Simulation summary

* Si36.36O45.45N18.18 glass, Co_{Si}, site-averaged: HSE06 (remark: this method failed its lab check in oxides; a learned potential made the glass; HSE06 spreads holes too much in silica; the carrier often lies away from the defect) (1+/0) charge transition level above the VBM 0.10 eV, (1+/0) charge transition level below the CBM 5.35 eV
* Hf2Ti4Ge3N3 (C2/c): r²SCAN V_zz(Hf) 1.07 ×10²¹ V/m², EFG asymmetry parameter η at the Hf site 0.97, Hf quadrupolar coupling magnitude 86.9 MHz, highest ν_NQR(Hf) 16.8 MHz
* Fe2IrPd (P4/mmm), 193Ir Mössbauer spectrum: r²SCAN δ(Ir) relative to metallic Ir 0.64 mm/s
* ordered AgGa0.25Al1.75 (P-3m1): r²SCAN V_zz(Ga) -6.20 ×10²¹ V/m², EFG asymmetry parameter η at the Ga site 0.00, Ga quadrupolar coupling magnitude 25.6 MHz, highest ν_NQR(Ga) 12.8 MHz
* C18H12Dy2O14 (P-1): r2SCAN+rVV10 formation enthalpy -1.0 eV atom⁻¹
* C2S2F4 (Pbca): HSE06+D3 calculated band gap E_g 4.7 eV
* SnGe4Se4Te (R3m), (0001) biaxial strain, ε = -0.75%: r²SCAN ε_zz (z normal to the (0001) plane) 1.376 %
* Rh3Cu7 (C2/m): PBEsol electronic DOS in a window of about ±0.2 eV centered on the Fermi energy 0.951 states/eV per atom, polycrystalline shear modulus in the Voigt-Reuss-Hill approximation 60.18 GPa, Hill-averaged Young's modulus 164.1 GPa, Poisson's ratio from the Hill-averaged bulk and shear moduli 0.364, longitudinal sound velocity v_l (polycrystalline) 5.212 km/s, shear sound speed (polycrystalline) 2.413 km/s
* AlVTe2O8 (P21/c): PBE unit-cell parameter a 8.325 Å, lattice constant b 4.893 Å, cell parameter along the c axis 17.839 Å, lattice parameter β 112.39 degrees [expt.: a = 7.935 Å (298 K, X-ray diffraction, on the paper's own axes)]
* TiGeO4 (I-4m2), (112) surface, top layer 2 O, then TiGe, from the bulk band edges: HSE06 E_vac − E_CBM 5.2 eV
* Sc3Ni4Ge4 (Immm): r²SCAN bulk modulus 140 GPa
* Mo3ReS6Te2 (Cm), under 4 GPa: r2SCAN+D3(BJ) atomic volume 18 Å3/atom
* Sr6In5Sn (Cmmm): r²SCAN ρ × λ (worst axis) 21.8 ×10⁻¹⁶ Ω m²
* Nb2MoCo (Fm-3m): SevenNet-l3i5 (machine-learned potential) (remark: without LO-TO splitting) highest Γ-point phonon frequency 131 cm⁻¹
* Ag2In2SeS3 (C2), V_{S}, Wyckoff position 2b at (0, 0.25, 0.5), most favourable chemical potential limit for the defect: r2SCAN+rVV10 with HSE06 band edges (remark: further charges may be stable) formation energy (E_F = E_g/2) 1.37 eV
* Th2Se5 (Pbcn): r²SCAN electron DOS mass m_de 2.4 mₑ, N_c at 300 K 9.5e+19 per cm³, energy distance from the lowest conduction band to the next 0.00 eV, valence-band hole effective mass 0.21 mₑ, effective hole mass for density of states calculations 3.2 mₑ, effective density of states for holes at T = 300 K 1.4e+20 per cm³
* CoMnTeO6 (P42nm): r2SCAN+U single-axis rms displacement u_rms (Co, 298 K) 0.060 Å, single-axis rms displacement u_rms (Mn, 298 K) 0.052 Å, single-axis rms displacement u_rms (Te, 298 K) 0.048 Å, single-axis rms displacement u_rms (O, 298 K) 0.072 Å
* zincblende MgS, Mn_{Mg}: r2SCAN with HSE06 band edges 300 K emission peak width (FWHM) for capture of a CBM electron by the +1 charge state 0.43 eV
* magnesium oxide (100) [Fm-3m]/Ba2ZnO3 (001) [C2/c] stack: r2SCAN+rVV10 W_sep 0.80 J/m2, shortest interatomic distance across the interface 2.00 Å, potential step due to the interface dipole 0.76 eV
* SrZr3N4 (P63/mmc): r²SCAN daylight transmittance of a 10 nm film 86 %, hyperbolic window width 0.22 eV, interband ε_2 averaged over 800–2500 nm 15
* ordered BBr0.5I2.5 (Pm), under 6 GPa: r2SCAN+rVV10 calculated band gap E_g 2.2 eV
* Hf4Rh7Si6 (Im-3m): r²SCAN V_zz(Hf) 43.3 ×10²¹ V/m², EFG asymmetry parameter η at the Hf site 0.00, Hf quadrupolar coupling magnitude 3526 MHz, highest ν_NQR(Hf) 756 MHz, V_zz(Si) 1.27 ×10²¹ V/m², EFG asymmetry parameter η at the Si site 0.00
* monoclinic HfO2 (P21/c), W_{Hf}-S_{O} associate: r²SCAN (remark: S_O–W_Hf(+8) may not be converged; S_O–W_Hf(+6) may not be converged; the host may rearrange around S_O–W_Hf(+6); the host may rearrange around S_O–W_Hf(+8); a level of S_O–W_Hf may be missing) (8+/6+) charge transition level above the VBM -0.09 eV
* Ca2BiVO6 (Cmc21), Ca_{Bi}, defect formation energy minimized over growth conditions: r2SCAN with HSE06 band edges energy of formation for net charge -1 with the electron chemical potential at the VBM 2.00 eV